| formula | space group | case | theory | remark | result | measured |
|---|---|---|---|---|---|---|
| BaCa2Y | P4/mmm | - | GGA-PBEsol | without LO-TO splitting | highest zone-center phonon 158 cm⁻¹ | - |
| orthorhombic LiUTiS4 | #74 | - | r²SCAN | - | formation energy -1.69 eV per atom | - |
| AgZn2InSe4 | I-42m | - | PET-OMat-S+D3(BJ) (machine-learned potential) | - | lowest optical phonon at the zone centre (negative if imaginary) 36.92 cm⁻¹ | - |
| orthorhombic Sc5Rh6Sn | #71 | - | r²SCAN | - | resistivity times mean free path along worst axis 23.5 ×10⁻¹⁶ Ω m² | - |
| post-perovskite MgGeO3 | - | - | r²SCAN | - | volume 9.1 Å³ per atom | MgGeO3 (C2/c): volume 10.88 Å³/atom (293 K, diffraction) |
| cubic TlF | #225 | - | optB86b-vdW | - | magnetic moment 0.00 μB per atom | - |
| La2AsSb | P63/mmc | - | r²SCAN | - | lattice constant a 4.485 Å; lattice constant c 15.16 Å | - |
| vertical WSTe/HfSeS heterostructure of monolayers | - | - | r2SCAN+rVV10 with HSE06 band edges | unreliable, as it has next to no gap; this method failed a lab check: barrier for holes | hole barrier from the lower sheet into the upper -1.275 eV | - |
| B1 BaPo | - | (100) slab, atoms: as cut | HSE06, as a correction to r2SCAN+rVV10 | - | surface ionisation energy by HSE06 4.33 eV; surface electron affinity by HSE06 2.37 eV | - |
| tetragonal BaRu2Sn2B | #123 | - | r²SCAN | - | states at the Fermi level per eV per atom of its element (Ba 5d) 0.28; states at the Fermi level per eV per atom of its element (Ru 4d) 0.33; states at the Fermi level per eV per atom of its element (Sn 5s) 0.095; states at the Fermi level per eV per atom of its element (Sn 5p) 0.35; states at the Fermi level per eV per atom of its element (B 2p) 0.039 | - |
| rhombohedral Ba4SrLa3Te8 | #166 | - | r2SCAN+rVV10 | - | field gradient Vzz (Sr) 0.51 ×10²¹ V/m²; field gradient's asymmetry (Sr) 0.00; quadrupole coupling size (Sr) 3.78 MHz; highest NQR line (Sr) 0.630 MHz; field gradient Vzz (La) 0.68 ×10²¹ V/m²; field gradient's asymmetry (La) 0.18 | - |
| AuGaAl | F-43m | - | r²SCAN | - | states at the Fermi level per eV per atom of its element (Au 5d) 0.056; states at the Fermi level per eV per atom of its element (Ga 4s) 0.050; states at the Fermi level per eV per atom of its element (Ga 4p) 0.34; states at the Fermi level per eV per atom of its element (Al 3p) 0.27 | - |